DFT results

- CoRh₂PtAl₄ (space group R3̄m): DFT-r2SCAN site moments (Co) 1.33 μB, site moments (Rh) 0.22 μB, site moments (Pt) 0.07 μB
- YCo₄Ga (space group F4̄3m): DFT-r2SCAN site moments (Y) -0.23 μB, site moments (Co) 1.82 μB [experiment: YCo4Ga (alloy, P6/mmm): ordered moment 1.6 μB (for Co, 2 K, powder neutron diffraction)]
- LiEuIrH₆ (space group F4̄3m): DFT-r2SCAN site moments (Eu) 6.71 μB
- MnNi2Pt9 (space group P4/mmm): DFT-r2SCAN site moments (Mn) 4.05 μB, site moments (Ni) 1.02 μB
- K3La2CeTe6 (space group C2/m): r2SCAN+rVV10 site moments (Ce) 1.04 μB
- LaCoSb₃ (space group Pbcm): DFT-r2SCAN site moments (Co) 0.78 μB
- pyrite-type CoSe₂: DFT-r2SCAN site moments (Co) 1.11 μB, site moments (Se) -0.04 μB
- Th₂Pt₃CuAl₄ (space group P4̄m2): DFT-r2SCAN site moments (Th) 0.05 μB